* tetragonal LaPtAu2 (I4/mmm): LDA enthalpy of formation -0.66 eV per atom
* amorphous Si28.3Mg13.3O35N23.3: r2SCAN+rVV10 (remark: a learned potential made the glass; this method failed its lab check; its conductivities tend to be low) thermal conductivity (Allen-Feldman, 600 K) 1.41 W/m·K
* monoclinic ordered Zn0.25Cd0.25Hg0.5Se0.25S0.5Te0.25 (Pm): N12 G_VRH 17.05 GPa, Young's modulus E in the Hill approximation 45.96 GPa, Γ-point frequency of the computational cell's topmost phonon branch 269.6 1/cm, ΔH_mix relative to Cd2Hg2SeS2Te (Pm) and Zn2Hg2SeS2Te (Pm) 2.306 meV atom⁻¹, ν (Hill average) 0.348, polycrystalline longitudinal elastic wave velocity v_l 3.339 km/s
* tetragonal Cs3SnBr7 (P4/mbm): r2SCAN+rVV10 average net Bader charge per Cs atom 0.86 e, average net Bader charge per Sn atom 1.81 e, average net Bader charge per Br atom -0.63 e
* gamma''-NbNi3: vdW-DF-cx softest optical mode frequency at q = 0 (negative if unstable) 157.4 1/cm
* tetragonal iron hemiboride, Cd at the Fe position (Cd(Fe)), 1 out of 16: MACE-MPA-0 (machine-learned potential) ΔE_sub 2.73 eV
* monoclinic CsBeI3 (C2/m): r2SCAN+rVV10 nearest-neighbour Be–I distance 2.38 Å, nearest-neighbour Cs–I distance 3.88 Å
* CaSnSiO5 (C2/c): r2SCAN average atomic basin volume of calcium from Bader analysis 12.2 Å³, average atomic basin volume of tin from Bader analysis 9.6 Å³, average atomic basin volume of silicon from Bader analysis 2.8 Å³, average atomic basin volume of oxygen from Bader analysis 14.7 Å³
* hexagonal BaRh2Sn (P63/mmc): r2SCAN ħω_p 4.12 eV, root mean square (RMS) electron velocity on the Fermi surface 4.92 ×10⁵ m/s, ρλ 15.6 ×10⁻¹⁶ Ω m², smallest principal plasma frequency 1.40 eV, maximum plasma frequency 4.94 eV, resistivity–mean free path product along the best axis 11.1 ×10⁻¹⁶ Ω m²
* amorphous Si54Y34Al12 oxynitride with 27% N: HSE06 (remark: a learned potential made the glass) computed E_g including tail states 4.560 eV
* IrSe2 (P21/c), no spin: r2SCAN+rVV10 computed band gap E_g 0.13 eV [expt.: IrSe2 (Pnma): band gap = 1.0 eV (powder, 300 K, optical absorption)]
* NaBiTi2O6 (C2/m): HISS computed band gap E_g 4.56 eV [expt.: Na0.5Bi0.5TiO3 (alloy, R3c): optical gap = 3.03 eV (ceramic, UV-visible)]